{"formula": "KFr4Br5", "sg": "I4/m", "xc": "HSE06", "calculated smallest direct gap [eV]": 5.03, "calculated band gap including spin-orbit coupling [eV]": 4.79, "calculated lowest direct bandgap including spin-orbit interaction [eV]": 4.86}
{"formula": "Tl2Tm2PaS6", "sg": "C2/m", "xc": "r2SCAN+rVV10", "remark": "4f levels left out", "E_hull [meV atom⁻¹]": 40, "mass density [g/cm3]": 6.39, "net magnetic moment excluding 4f moments [μB per formula unit]": 1, "heat of formation with spin-orbit effects included [eV atom⁻¹]": -1.718}
{"formula": "barium samarium niobate", "sg": "Fm-3m", "case": "(100) face, terminated by SmNbO4 over O, from the bulk band edges", "xc": "HSE06", "remark": "4f levels left out", "surface ionization potential (IP) [eV]": 5.86}
{"formula": "Ta2Co5AlB2", "sg": "P4/mbm", "xc": "r2SCAN", "Ta 5d PDOS per atom integrated over occupied states": 4.0, "centroid of the occupied Ta 5d PDOS (EF = 0) [eV]": -3.22, "Co 3d PDOS per atom integrated over occupied states": 7.8, "centroid of the occupied Co 3d PDOS (EF = 0) [eV]": -2.50, "Al 3p PDOS per atom integrated over occupied states": 2.5, "centroid of the occupied Al 3p PDOS (EF = 0) [eV]": -3.96}
{"formula": "FeAg3F8", "sg": "P1", "xc": "PBEsol+U", "remark": "signs depend on the cell's orientation", "piezoelectric stress coefficient e21 [C m⁻²]": 0.02, "piezoelectric stress coefficient e22 [C m⁻²]": -0.11, "piezoelectric stress coefficient e23 [C m⁻²]": 0.01, "piezoelectric stress coefficient e24 [C m⁻²]": -0.06, "piezoelectric stress coefficient e25 [C m⁻²]": 0.05, "piezoelectric stress coefficient e26 [C m⁻²]": -0.02}
{"formula": "SnBeGe2P4", "sg": "I-4", "xc": "PBEsol", "lowest zone-center optical phonon frequency (negative if imaginary) [1/cm]": 62.21}
{"formula": "PtRh3B2", "sg": "Pm", "xc": "r2SCAN", "real part of the dielectric function at 633 nm": -3.5, "imaginary dielectric function ε2(633 nm)": 20}
{"formula": "rhombohedral trinickel disulphide", "xc": "revTPSS", "heat of formation [eV atom⁻¹]": -0.29, "experiment": "formation enthalpy -0.4484 eV/atom (hexagonal, 298 K)"}
{"formula": "Al2Te2BrCl", "sg": "Cm", "xc": "r2SCAN+rVV10", "stiffness matrix element C11 [GPa]": 27.3, "stiffness matrix element C12 [GPa]": 3.4, "stiffness matrix element C13 [GPa]": 8.7, "stiffness matrix element C22 [GPa]": 57.9, "stiffness matrix element C23 [GPa]": 4.3, "stiffness matrix element C33 [GPa]": 16.5}
{"formula": "C22H12N2O2S", "sg": "P-1", "case": "at 1 GPa", "xc": "rVV10", "length of lattice vector a [Å]": 6.900, "b-axis lattice constant [Å]": 10.35, "lattice parameter c [Å]": 10.48, "mass density [g/cm3]": 1.678, "nearest-neighbor distance averaged over all atoms [Å]": 1.206, "distance from hydrogen to the closest atom in its first coordination shell [Å]": 1.081, "experiment": "C22H12N2O2S (P-1): a = 7.175, b = 10.612, c = 10.682 Å (173.1 K, X-ray diffraction, on the paper's own axes)"}
{"formula": "SnGeO4", "sg": "I41md", "case": "Sn vacancy", "xc": "r2SCAN with HSE06 band edges", "number of unpaired electrons (q = +1)": 1, "number of unpaired electrons (q = 0)": 0.00, "number of unpaired electrons (q = -3)": 1, "number of unpaired electrons (q = -4)": 0.00}
{"formula": "SrCu2O2", "sg": "I41/amd", "case": "interstitial Sr", "xc": "r2SCAN with HSE06 band edges", "remark": "further charges may be stable", "number of unpaired electrons (q = +2)": 0.00, "number of unpaired electrons (q = +1)": 1, "number of unpaired electrons (q = 0)": 0.00}
{"formula": "Hg2GeI6", "sg": "C2/m", "xc": "r2SCAN+rVV10", "avg. Bader vol. (Hg) [Å3]": 27.8, "avg. Bader vol. (Ge) [Å3]": 19.7, "avg. Bader vol. (I) [Å3]": 44.8}
{"formula": "HfGe", "sg": "Cmcm", "xc": "MACE-MPA-0 (machine-learned potential)", "lowest zone-center optical phonon frequency (negative if imaginary) [1/cm]": 72.80}
{"formula": "Al3InBAs5", "sg": "R3m", "case": "(11-20) face, 7.9 Å film", "xc": "r2SCAN+D3(BJ)-ATM", "surface electron affinity χ [eV]": 4.09}
{"formula": "MgCa14Sr", "sg": "P4/mmm", "xc": "r2SCAN", "Sr 4d projected DOS at the Fermi level (states/eV per Sr atom)": 1.24, "Ca 3d projected DOS at the Fermi level (states/eV per Ca atom)": 0.81}